Calculations on Li4Ca2MgSi2N6 in C2/m with r2SCAN yield a static dielectric constant of 18.
With r²SCAN and HSE06, we obtain for AgBa2O8P2 in C2/m a static dielectric constant of 7.
Calculations on Al2O5SrZn in C2 with PBEsol yield a static dielectric constant of 14.
With PBEsol, we obtain for AlHf2NaO6 in R3 a static dielectric constant of 17.
Calculations on monoclinic Y2O3 in C2/m with r2SCAN yield a static dielectric constant of 21. Measurements on Y2O3 (cubic, Ia-3) find a static permittivity of 15.
With r²SCAN+D3(BJ), we obtain for As2CCs2 in C2/m a static dielectric constant of 7.
With r2SCAN, we obtain for InMg2O6Ta in R3 a static dielectric constant of 15.
With r²SCAN+U and HSE06, we obtain for FeHC5O4 in C2/m a static dielectric constant of 6.
Calculations on LiMnO4P in Pnma with r²SCAN+D3, with HSE06's ε∞ (remark: D3 may have made this false) yield a static dielectric constant of 9.
Calculations on Ba3MoO6 in P2_1/c with r2SCAN yield a static dielectric constant of 34.
Calculations on CaB6O10 in P21/c with r2SCAN yield a static dielectric constant of 6.
Calculations on BiCoTi in F-43m with r2SCAN yield a static dielectric constant of 32.
With HSEsol, we obtain for Bi2MgSnO6 in R3 a static dielectric constant of 30.
With r2SCAN, we obtain for BGeNdO5 in P2_1/c a static dielectric constant of 10.
With SOGGA, we obtain for AsMg2PSr in P3m1 (1:1 superlattice) a static dielectric constant of 15.
With r2SCAN, we obtain for wurtzite ZnS in P63mc (+0.75% shear strain between [0001] and [1-100]) a static dielectric constant of 8. Measurements on unstrained ZnS (F-43m) find a static permittivity of 8.9 (300 K, oscillator fit to infrared reflectivity).
With r²SCAN+D4, we obtain for BrCa3Cl2Sb in P4/mmm a static dielectric constant of 19.
Calculations on ullmannite-type IrSSb with PBEsol yield a static dielectric constant of 22.
With r2SCAN, we obtain for BaO9Si4 in P-6c2 a static dielectric constant of 8.
With r2SCAN, we obtain for AsAu2Cs2PRb2 in Pm (remark: doubtful) a static dielectric constant of 13.
Calculations on SeTe2Zn3 in Cc with PBEsol (remark: doubtful) yield a static dielectric constant of 11.
Calculations on Ba3CaO9Sb2 in P-3m1 with r2SCAN yield a static dielectric constant of 23.
Calculations on Ag5AuF8 in I-4 with r2SCAN yield a static dielectric constant of 10.
With r2SCAN, we obtain for Al3NO3 in Pnma a static dielectric constant of 10.